compound  symmetry  system  theory  remark  result  experimental value
NaY3SiS7  No. 173  -  r2SCAN meta-GGA  -  Fröhlich coupling constant α for electrons 1.79; Eb (electron polaron) 66 meV; electron polaron effective mass 1.3 m0; hole polaron coupling constant (Froehlich alpha) 2.39; polaronic binding energy of a hole 88 meV; hole polaron effective mass 2.7 m0  -
CuPd(110) on Sr2TiO4(001) (K2NiF4 structure)  -  -  r2SCAN+rVV10  this method failed a lab check: a work of adhesion's change between two substrates  work of interfacial separation per unit area 1.08 J/m^2; W_adh (upper limit 2 × metal surface energy) 1.08 J/m^2; contact angle 116 degrees  -
27R-SiC  -  under uniaxial strain of +2% in the [0001] direction, other dimensions fixed  r2SCAN meta-GGA  without LO-TO splitting  ω_max(Γ) 927 cm^-1  unstrained SiC (3-layer polytype, F-43m): highest zone-centre phonon = 795 cm⁻¹ (Raman)
Li3FeV(P2O7)2  P1  -  r2SCAN+U  -  convex hull distance ΔE_hull 10 meV atom⁻¹; mass density 2.95 g/cm^3  -
Sr4AsP2  No. 122  -  r2SCAN+rVV10  -  electric field gradient (EFG) Vzz at strontium nuclei -2.74 ×10²¹ V/m²; EFG asymmetry (Sr) 0.29; magnitude of the Sr quadrupole coupling constant 20.2 MHz; highest ν_NQR(Sr) 3.35 MHz; electric field gradient (EFG) Vzz at arsenic nuclei 3.50 ×10²¹ V/m²; EFG asymmetry (As) 0.00  -
ErAgSi  No. 189  conduction-band electrons  HSE06 hybrid DFT  -  Seebeck coefficient at 600 K and a carrier concentration of 1e+18 cm⁻³ -19 uV/K; Seebeck coefficient at 600 K and a carrier concentration of 1e+19 cm⁻³ -20 uV/K; Seebeck coefficient at 600 K and a carrier concentration of 1e+20 cm⁻³ -24 uV/K; Seebeck coefficient at 600 K and a carrier concentration of 1e+21 cm⁻³ -29 uV/K  -
LaAuGa3  Cmcm  -  r2SCAN meta-GGA  -  DOS at the Fermi level 0.36 per eV per atom  -
CsTlCuCl6  C2  -  r2SCAN+U+rVV10  -  electric field gradient (EFG) Vzz at copper nuclei -14.7 ×10²¹ V/m²; EFG asymmetry (Cu) 0.01; magnitude of the Cu quadrupole coupling constant 78.4 MHz; highest ν_NQR(Cu) 39.2 MHz  -
SrSc2O4  Ama2  -  HSE06+BSE  -  EB of the lowest-lying direct exciton 0.715 eV; real part of the complex refractive index at 589 nm with excitonic effects 1.883  -
C8H22MnSi2  No. 2  -  r2SCAN+rVV10  -  elastic tensor component C45 0.3 GPa; elastic tensor component C46 0.2 GPa; elastic tensor component C56 1.4 GPa  -
Zr3NbTe8  No. 166  free-standing 2D crystal, layer count 1  r2SCAN meta-GGA  doubtful: it includes the strain energy of another functional's geometry  ΔHf -0.88 eV per atom  -
MnFeCl6  No. 12  -  r2SCAN+U+rVV10  -  local magnetic moment on Mn -3.76 Bohr magnetons; local magnetic moment on Fe 3.99 Bohr magnetons  -
SrMg5P4  No. 164  -  HSE06 hybrid DFT  -  calculated minimum direct band gap 2.64 eV; calculated SOC-corrected band gap 1.90 eV  -
Bi3InSe6  R3m  Se vacancy, site 3a at 0 0 0.41  r2SCAN+rVV10 with HSE06 band edges  further charges may be stable  no-phonon line energy for hole trapping by the defect in charge state 0 0.52 eV; reorganization energy for hole capture by the q = 0 defect 0.32 eV; mean energy of the phonons coupled to hole capture by a centre of charge 0 11 meV; lower bound to the Huang-Rhys S factor for hole capture at a centre in charge state 0 30.1; classical NMP hole-capture barrier (initial charge state 0) 0.03 eV  -
CdZn4Se4S  No. 44  -  r2SCAN with spin–orbit coupling  -  energy separation between the VBM and the split-off band 0.31 eV; spin-orbit-induced spin splitting in the valence band 0.00 meV; valence-band spin-splitting coefficient α 0.07 eV Å; CB spin splitting 0.00 meV  -
In3AlAs2Sb2  No. 156  -1% [0001] uniaxial strain  GAM  without LO-TO splitting  ω_max(Γ) 313 cm^-1  -
Ca2RhGa2  No. 12  -  r2SCAN meta-GGA  -  mean Bader charge on calcium atoms 1.34 e; mean Bader charge on rhodium atoms -1.27 e; mean Bader charge on gallium atoms -0.70 e  -
Sm2Ti2O5S2  I4/mmm  V on Ti's site, in the growth that favours it most  r2SCAN with HSE06 band edges  -  formation energy with the Fermi level at midgap 0.51 eV  -
delta-RbPbI3  -  -  HSE06 hybrid DFT  -  electronic contribution to the dielectric constant 4.51; n 2.12; birefringence δ 0.141; reflectance R (hν < Eg) 0.129; clamped-ion polarisability 27.2 Å³ per formula unit  RbPbI3 (Pnma): electronic permittivity = 4.82 (film, refractive index from interference)
PdAu6In  No. 187  -  r2SCAN meta-GGA  -  real permittivity ε′ at 633 nm -14; imaginary part of the relative permittivity at 633 nm 13  -
YCuSb2  No. 129  neutral Y-site vacancy (V_Y), Y-rich  r2SCAN meta-GGA  -  E_f 3.86 eV  -
SrLa2Mn6Ge6  No. 139  -  r2SCAN meta-GGA  -  compression modulus 72 GPa  -
Li12UN6  No. 148  -  r2SCAN meta-GGA  -  electron band mass 4.70 m0  -
Cu5O2(PO4)2  No. 2  -  r2SCAN+U with independent particles and r2SCAN+U's gap  -  difference in optical absorption threshold between polarizations 0.28 eV; independent-particle electronic dielectric constant 4.11; absorption coefficient at 589 nm 0.82 per μm; photovoltaic efficiency limit for an absorber thickness of 30 nm 7.5 %  -
CrNi  No. 123  -  r2SCAN meta-GGA  -  net magnetic moment μ 0.10 Bohr magnetons per atom  -
VAu2  No. 71  -  r2SCAN meta-GGA  not the ground state; doubtful: it relaxed to a cell whose proportions differ from the given one's by over 8%  lowest ω_opt(Γ) (< 0 if imaginary) 111.9 cm^-1  -
Ag–3C-SiC(100) interface  -  -  r2SCAN meta-GGA  -  specific interface energy γi 1.80 J/m^2  -
BaCaAg  No. 14  -  r2SCAN meta-GGA  -  mean Bader charge on barium atoms 0.96 e; mean Bader charge on calcium atoms 0.80 e; mean Bader charge on silver atoms -1.76 e  -
InAl3STe5  Cm  at 1.5 GPa  DFT-LDA  doubtful  electron band mass 0.23 m0  -
Sr2LaSnO  No. 123  -  r2SCAN+rVV10  -  volume 26.2 A^3/atom  -
CaPuGe2O7  C2  -  r2SCAN+U  -  convex hull distance ΔE_hull 60 meV atom⁻¹; mass density 5.64 g/cm^3  -
MgO  -  -  r2SCAN meta-GGA  -  average lattice thermal conductivity at room temperature 58.81 W/(m K); mean κ_lat of the monoisotopic crystal at room temperature 67.44 W/(m K)  thermal conductivity = 37 W/(m K) (NaCl structure)